DFT results

compound  space group  case  theory  remark  result  measured
orthorhombic diarsenic pentoxide  -  N substituting for O (NO), Wyckoff position 4a at (0.21, 0.22, 0.25), chemical potentials set by the host's decomposition phases  r2SCAN with HSE06 band edges  -  energy of formation for net charge +1 with the electron chemical potential at the VBM 3.99 eV; energy of formation for net charge 0 with the electron chemical potential at the VBM 4.21 eV; energy of formation for net charge -1 with the electron chemical potential at the VBM 6.62 eV  -
TiRh  P4/mmm  -2% biaxial strain in the (001) plane  HSEsol  -  average DOS within approximately ±0.2 eV of the Fermi level 0.727 states/eV per atom; mean Fermi velocity ⟨vF⟩ 5.801 10⁵ m/s  -
orthorhombic CaSnSr  Pnma, No. 62  temperature: 300, bands: hse06, carriers: electrons, doping: 19  phonons at Γ and the response to a field (r2SCAN)  -  static dielectric constant εs (AMSET input) 23.0; effective phonon energy for polar optical scattering 17 meV  -
monoclinic AgCdInSe3  Cm, No. 8  F substituting for Se (FSe), under growth conditions most conducive to the defect, on the 2a site at (0.5, 0, 0.25)  r2SCAN+rVV10 with HSE06 band edges  -  energy of formation for net charge +1 with the electron chemical potential at the VBM 0.71 eV; energy of formation for net charge 0 with the electron chemical potential at the VBM 1.44 eV; energy of formation for net charge -1 with the electron chemical potential at the VBM 2.59 eV  -
tetragonal Ni3Sn  I4/mmm, No. 139  -  r²SCAN  -  compression modulus 185 GPa  -
monoclinic AmNi4O8  C2/m, No. 12  -  HSE  -  maximum magnitude of the atomic-sphere moment μ(Am) 4.80 μB; maximum magnitude of the atomic-sphere moment μ(Ni) 1.65 μB  -
monoclinic GeN4Sr4  P21/c, No. 14  -  r2SCAN+SOC  -  valence-band spin-splitting energy 0.00 meV; VB spin-splitting coefficient α 0.00 eV Å; spin-orbit-induced spin splitting in the conduction band 0.00 meV; spin-splitting parameter α of the conduction band 0.00 eV Å  -
BiCN2F  Cmcm  -  r²SCAN  -  lowest optical phonon frequency at Γ (imaginary shown as negative) -36.30 1/cm  -
wurtzite gallium(III) phosphide  -  vanadium substituting for Ga, 1 of 18 replaced  GGA-PBEsol  -  total magnetic moment per cell 2 μB; maximum local spin moment 1.610 μB  -
scacchite (manganese dichloride)  -  -  rVV10  -  ΔHf -1.2 eV atom⁻¹  formation enthalpy -481.4 kJ/mol (298 K, quoted from the National Bureau of Standards tables)
orthorhombic C2Nb3  Fddd, No. 70  -  PBEsol+DMFT at 600 K with a fixed double counting, paramagnetic  -  band gap of the paramagnetic state from DMFT 0.0 eV; mass enhancement m*/m from DFT+DMFT 1.08; Sommerfeld coefficient γ per formula unit from DMFT 7.5 mJ/(mol K²); largest equal-time local moment ⟨m_z²⟩^(1/2) from dynamical mean-field theory (DMFT) 1.68 μB; largest persistent on-site moment along one axis in the paramagnetic DMFT solution 0.10 μB  -
triclinic C16H11Cl7CoN3  P-1, No. 2  -  r2SCAN+rVV10  -  energy above the convex hull 237 meV atom⁻¹; cohesive energy (E_coh) 4.86 eV atom⁻¹; density 1.94 g cm⁻³  -
monoclinic Ca2LaO6Ta  P21, No. 4  -  HSE  -  computed min. direct gap 6.06 eV  -
triclinic strontium dicarbide (SrC2)  P-1, No. 2  with the lattice vectors of CaC2  PET-OMAD-S (machine-learned potential)  without LO-TO splitting  highest-frequency Γ mode without LO–TO splitting 1922 1/cm  unstrained SrC2 (I4/mmm): highest zone-centre phonon 1850 cm⁻¹ (powder)
triclinic Mo2RuTe4  P1, No. 1  -  r2SCAN+rVV10  -  atomic volume 25 Å³/atom  -
C-type YbDS  -  -  r²SCAN  -  computed V(∂Eg^dir/∂V) -1.06 eV; relative change in magnetic moment per unit volumetric strain, (dM/M)/(dV/V) -0.06; inverse volume compressibility 154 GPa  bulk modulus 141 GPa
chalcopyrite-type zinc tin antimonide  -  +1.5% (110) biaxial strain  GAM  -  atomic volume 35 Å³/atom  -
tetragonal KLiO4S  I-4, No. 82  -  TM  doubtful  mh* (harmonic average over directions) 7.134 m_e  -
plumboselite (O5Pb3Se)  -  -  r2SCAN+rVV10  -  constant-volume specific heat capacity at 298 K 0.240 J g⁻¹ K⁻¹  -
Y3IrPtAgIn3  P-6  -  r²SCAN  -  reflectance dip wavelength 390 nm; reflectivity at the dip 47 %  -
Y6SbP4  Cmcm  -  r²SCAN  -  elastic constant C44 40.1 GPa; elastic constant C55 48.4 GPa; elastic constant C66 67.9 GPa  -
rhombohedral Cu6Mn5O4Ti13  R-3m, No. 166  double counting: fixed, bands: pbesol, kelvin: 600  PBEsol+DMFT at 600 K with a fixed double counting  -  magnetic-ion character at the poorer band edge in DMFT, set to 0 if gapless or if a wide band determines the gap 0.00 %  -
trigonal AgPt2Se3  P-3m1, No. 164  -  HSE  -  computed E_gap 0.6 eV  -
orthorhombic Ag2GeHgO4  Fmm2, No. 42  free carriers (electrons)  r2SCAN+SOC  The undoped crystal's own electrons and holes change the coefficient by 10 μV/K or more up to 10¹⁹ per cm³ at 300 K, up to 10²⁰ at 600 K and up to 10²⁰ at 900 K, and the second set's often at heavier doping and lower temperature too. Those values hang on the overlap, and on giving electrons and holes the same relaxation time. r2SCAN can close a real gap. HSE06 gives these bands a gap of 0.81 eV  maximum power factor divided by relaxation time at 300 K 1.2 ×10¹⁰ W/(m K² s); maximum power factor divided by relaxation time at 600 K 4.2 ×10¹⁰ W/(m K² s); maximum power factor divided by relaxation time at 900 K 8.7 ×10¹⁰ W/(m K² s)  -